DFT results

formula	space group	system	method	remark	result	lab value
Y₂HfSe₅	Pnma	-	r2SCAN	-	convex hull distance ΔE_hull 58 meV atom⁻¹; crystal binding energy relative to isolated atoms 5.30 eV/atom; calculated density 6.69 g cm⁻³; SOC-corrected formation energy -1.896 eV/atom	-
TiSnTe₄(021)	Cmc2₁	-	r2SCAN+rVV10	-	surface energy 0.26 J m⁻²	-
RbGe	P4̄3n	-	r2SCAN	-	formation energy per atom -0.28 eV/atom	-
scheelite-type TlReO₄	-	-	r2SCAN+rVV10	-	cell volume per atom 17.5 A^3/atom	TlReO4 (P21/c): volume = 18.22 Å³/atom (diffraction)
ZrRuO4	P21212	-	r2SCAN	-	net magnetization 0.00 μB/atom	-
CsTi₂Br₇	P2₁/m	-	r2SCAN+U+rVV10	-	formation energy per atom -1.60 eV/atom	-
Zr5Ru	C2/m	-	r2SCAN	-	Zr 4d orbital occupancy per atom 3.1; band center ε_4d − EF of occupied Zr states -1.60 eV; Ru 4d orbital occupancy per atom 7.4; band center ε_4d − EF of occupied Ru states -2.63 eV	-
CaCu₆In₆	Immm	-	r2SCAN	-	theoretical VBM–CBM gap 0.00 eV	-
wurtzite-derived MnGeN₂	-	temperature: 600 K	r2SCAN	-	lattice thermal conductivity along the a axis 19 W/(m K); κL along b 17 W/(m K); lattice thermal conductivity along [001] 20 W/(m K)	-
Tl₃Mn₂PaTe₆	C2/m	-	r2SCAN+rVV10 shifted to the HSE06 gap	-	RI (long-wavelength limit) 3.39; high-frequency dielectric constant ε∞ 11.5; RI at 589 nm 3.44; long-wavelength birefringence 0.129; optical anisotropy Δn (589 nm) 0.626; absorption threshold for vertical transitions at α = 1 μm⁻¹ 1.62 eV	-
C₁₆H₁₅FN₂Pd	C2/c	-	r2SCAN+rVV10	-	effective electron mass at 9° to the a* axis 8.2 m_0; effective mass mn* for electrons 9° away from the c axis 11 m_0; conduction-band effective mass along b 12 m_0	-
HgZn2S3	Fdd2	(010) surface, ending in HgZnS2 over S, from the bulk band edges	HSE06	-	surface ionisation energy 6.57 eV	-
HfTa₃Ni₂	Fmm2	-	r2SCAN	-	theoretical band-gap energy (incl. SOC) 0.00 eV	-
ScTi₅N₆(131)	C2/m	-	r2SCAN+rVV10	-	surface energy 1.76 J m⁻²	-
LaCo₂GeB	I4mm	-	r2SCAN	-	unscreened free-carrier plasma energy ħω_p 3.25 eV; minimum principal-axis bare plasma energy ħω_p,min 2.63 eV; lowest volume plasmon energy Ep 13.53 eV; solar absorptance of an opaque sample 48 %; luminous transmittance of a 10 nm thick film 31 %; bandwidth of hyperbolic dispersion 0.00 eV	-
amorphous Zn63In24Ga13 oxide	-	-	r2SCAN+rVV10	a learned potential made the glass; this method failed its lab check; its conductivities tend to be low	vibrational thermal conductivity at 600 K in the Allen–Feldman model 0.847 W/(m K)	-
K₄EuP₂S₈	Ibam	-	r2SCAN+rVV10	-	K 3p orbital occupancy per atom 6.0; occupied K 3p band center relative to the valence band maximum -15.48 eV; Eu 5d orbital occupancy per atom 1.3; Eu 4f orbital occupancy per atom 7.0; occupied Eu 4f band center relative to the valence band maximum -0.09 eV; P 3p orbital occupancy per atom 2.8	-
bixbyite Sc₂O₃(110)	-	Sc-terminated, with 3 O beneath, from the bulk band edges	HSE06	-	surface electron affinity (EA) 0.75 eV	-
LiInMo3O8	P3m1	Mo on In's site, in the growth that favours it most	r2SCAN with HSE06 band edges	further charges may be stable	E_f(q = +2, EF = E_VBM) -1.82 eV; E_f(q = +1, EF = E_VBM) -1.15 eV; E_f(q = 0, EF = E_VBM) -0.04 eV	-
MnCo₃As₄	P2/m	-	r2SCAN	-	elastic modulus c11 211 GPa; elastic modulus c12 76.4 GPa; elastic modulus c13 72.9 GPa; elastic modulus c22 192 GPa; elastic modulus c23 73.1 GPa; elastic modulus c33 164 GPa	-
MgMnIn₄Se₈(011̄2)	R3m	MnInSe₂-terminated, with 2 Se beneath	r2SCAN+rVV10	-	work function 5.87 eV	-
CaAu	Pm-3m	-	r2SCAN	-	formation energy per atom -0.81 eV/atom	-
AlB₃N₄	P4̄m2	under uniaxial strain of +3% in the [110] direction	r2SCAN	-	lowest zone-center optical phonon frequency (negative if imaginary) 290.0 cm^-1; directionally averaged lattice thermal conductivity κL at 300 K 197.5 W/(m K); phonon thermal conductivity κph in the plane normal to c at 300 K 232.2 W/(m K); lattice thermal conductivity in the c direction at 300 K 128.0 W/(m K); directionally averaged lattice thermal conductivity at 300 K without isotope scattering 220.8 W/(m K)	-
Yb2O2Te	P-3m1	-	r2SCAN	-	cell volume per atom 18.7 A^3/atom	-
β-PbF₂(110) grown on tetragonal lead tetrafluoride (001)	-	-	r2SCAN+rVV10 with HSE06 band edges	-	valence band offset ΔEv (positive if lower in PbF₄) 2.96 eV; conduction band offset ΔEc (positive if lower in PbF₄) 4.63 eV	-
La₆CoCu₂	P2₁/c	-	r2SCAN	-	mean atoms-in-molecules (AIM) basin volume for La 30.8 Å^3; mean atoms-in-molecules (AIM) basin volume for Co 22.8 Å^3; mean atoms-in-molecules (AIM) basin volume for Cu 30.5 Å^3	-
CsIF6	R-3	-	r2SCAN shifted to the HSE06 gap + SOC	-	RI (long-wavelength limit) 1.65; high-frequency dielectric constant ε∞ 2.73; RI at 589 nm 1.69; long-wavelength birefringence 0.011; optical anisotropy Δn (589 nm) 0.008; constringence 25	-
CdGaSbS	R3m	In substituting for Cd (In_Cd), under the most favorable growth conditions for the defect	r2SCAN+rVV10 with HSE06 band edges	further charges may be stable	formation energy for EF in the middle of the band gap 0.51 eV	-
BeZnGe2As4	I-42m	Al on Be's site, in the growth that favours it most	r2SCAN with HSE06 band edges	-	E_f(q = +1, EF = E_VBM) -0.06 eV; E_f(q = 0, EF = E_VBM) 0.39 eV	-
CsK₂PuCl₆	R3	-	r2SCAN+rVV10	-	abs(m_spin) on Pu (SOC) 4.55 μB; total spin magnetization with SOC 4.85 μB per formula unit	-
IrIn₂	Fddd	-	PBEsol + SOC	-	superconducting pairing gap 0.33 meV; superconducting gap spread 36 %; superconducting London penetration depth 67 nm; SC coherence length (ξ) 170 nm; renormalized Sommerfeld coefficient γ0(1 + λep) 6.7 mJ/(K² mol of formula units); spin-summed density of states at the Fermi energy 0.57 per eV per atom	-
ordered Sc₀.₂₅Ga₀.₅Al₀.₂₅N	Ama2	-	HSE06	-	onset of the high-absorption region (α ≥ 10/μm) 5.094 eV; spectral reflectance at 589 nm 14.70 %; RI at 589 nm 2.244; imaginary part of the refractive index at 589 nm 0.000; RI at 193 nm 3.056; imaginary part of the refractive index at 193 nm 0.893	-